According to HSE12s, Rn (space group P6₃/mmc) (P = 3 GPa) has a calculated VBM–CBM gap of 5.80 eV.
According to r2SCAN, Hg₇S₂Se₃Te₂ (space group R3m) has a calculated VBM–CBM gap of 0.00 eV.
At the LDA level, Ca₂Rh₂Zn (space group Immm) shows a calculated VBM–CBM gap of 0.00 eV.
According to HSE06, Ag₂CuF₆ (space group P2₁/c) has a calculated VBM–CBM gap of 0.00 eV.
At the r2SCAN+U level, Sr6Y3Cu8FeO22 (space group P2/m) shows a calculated VBM–CBM gap of 0.00 eV.
According to r2SCAN, WV₂SiC₄ (space group P3m1) has a calculated VBM–CBM gap of 0.00 eV.
According to PBE0@PBE, a 2D form of Ag₂BrI (space group P6₃mc) (3-layer slab) has a calculated VBM–CBM gap of 2.72 eV.
According to HSE12s, MnAuSe₄ (space group P2/m) (++− spin pattern) has a calculated VBM–CBM gap of 0.00 eV.
At the revTPSS level, Tl₂Hg₃Se₄ (space group C2/c) shows a calculated VBM–CBM gap of 1.13 eV. Measurements on Tl2Hg3Se4 (C2/c) find an optical gap of 1.57 eV (at an unstated temperature).
According to HSE06, Cs₂KMn(CN)₆ (space group P2₁/c) has a calculated VBM–CBM gap of 2.66 eV.
According to r2SCAN, Ta₂Ir (space group I4/mmm) (ε_[001] = +1%, uniaxial) has a calculated VBM–CBM gap of 0.00 eV.
At the evGW0@r2SCAN level, calcium titanium sulfide (space group I4/mcm) shows a calculated VBM–CBM gap of 0.90 eV.
At the DD-RSH-CAM+SOC level, Cs₂TiCl₄Br₂ (space group C2/m) (using the Cs₂HfCl₄Br₂ cell parameters) shows a calculated VBM–CBM gap of 4.93 eV.
According to HSE12s, Ga₄As₃Sb (space group Amm2) has a calculated VBM–CBM gap of 0.66 eV. In the lab, GaAs0.75Sb0.25 (alloy, F-43m) shows a band gap of 1.08 eV (film, 300 K, photoemission).
According to WC, Y₃ScGeBiSe₂ (space group Pm) has a calculated VBM–CBM gap of 0.00 eV.
According to r2SCAN, Zr₈Co₂Ni (space group C2/m) has a calculated VBM–CBM gap of 0.00 eV.
According to r2SCAN+rVV10, Sr₅CaSe₆ (space group C2/m) has a calculated VBM–CBM gap of 2.56 eV.
According to HSE06, FePd₈In₂ (space group Immm) has a calculated VBM–CBM gap of 0.00 eV.
According to DD-r2SCANH, NaVO3 (space group Cc) has a calculated VBM–CBM gap of 3.90 eV. Experiment gives NaVO3 (C2/c) a band gap of 3.1 eV (powder, 295 K, diffuse reflectance).
At the WC level, Ba₂RhTaO₆ (space group Fm3̄m) shows a calculated VBM–CBM gap of 1.03 eV.
According to G0W0 from r2SCAN, cadmoindite (cadmium indium sulfide) (structure relaxed at the r²SCAN level) has a calculated VBM–CBM gap of 2.41 eV. Experimentally, CdIn2S4 (Fd-3m) has a band gap of 2.3 eV (spinel).
At the r2SCAN level, CdBeS2 (space group Pmc21) shows a calculated VBM–CBM gap of 2.70 eV.
According to HSE06, CaMn₃Sn₄O₁₂ (space group Im3̄) has a calculated VBM–CBM gap of 1.83 eV.
According to HSE06, AgCuHgGeSe4 (space group I-4) has a calculated VBM–CBM gap of 0.42 eV.